We ran DFT-r2SCAN on Y2MoO5 (I4/m) and found that its atomic volume is 13 Å³/atom.
When Pt$_{2}$AgZn$_{3}$ (P4/mmm) is calculated with DFT-r2SCAN, the atomic volume is 15 Å³/atom.
We ran r2SCAN+U+rVV10 on PaVI$_{6}$ (P$\bar{3}$1m) and found that its atomic volume is 41 Å³/atom.
We ran DFT-r2SCAN on ZrNi$_{2}$ (Fd$\bar{3}$m) and found that its atomic volume is 14 Å³/atom. Experimentally, it has a volume of 13.78 Å³/atom (diffraction).
We ran DFT-r2SCAN on Ta$_{2}$Nb$_{2}$CN$_{3}$ (Cm) (under uniaxial strain of -3% in the [100] direction) and found that its atomic volume is 11 Å³/atom.
When Y$_{2}$AgTe (R$\bar{3}$m) is calculated with DFT-HSE06, the atomic volume is 28 Å³/atom.
We ran DFT-r2SCAN on Ba$_{2}$ZnSeO$_{6}$ (Fm$\bar{3}$m) (under uniaxial strain of +1.2% in the [001] direction) and found that its atomic volume is 13 Å³/atom.
We ran DFT-r2SCAN on MgTaO$_{3}$ (P$\bar{3}$c1) and found that its atomic volume is 11 Å³/atom.
When FeCoAl$_{3}$ (Cmmm) is calculated with DFT-r2SCAN, the atomic volume is 12 Å³/atom.
When lanthanum oxyselenide (P6$_{3}$/mmc) is calculated with DFT-r2SCAN, the atomic volume is 21 Å³/atom. Experiment gives La2O2Se (P-3m1) a volume of 20.44 Å³/atom (diffraction).
We ran r2SCAN+rVV10 on C$_{10}$H$_{8}$AgClN$_{2}$ (C2/c) and found that its atomic volume is 10 Å³/atom. In experiments on it, the volume is 10.40 Å³/atom (298 K, diffraction).
We ran DFT-r2SCAN on Al$_{6}$GaP$_{4}$As$_{3}$ (R3m) (ε$_{biax}$ = -0.8% in the (0001) plane) and found that its atomic volume is 21 Å³/atom.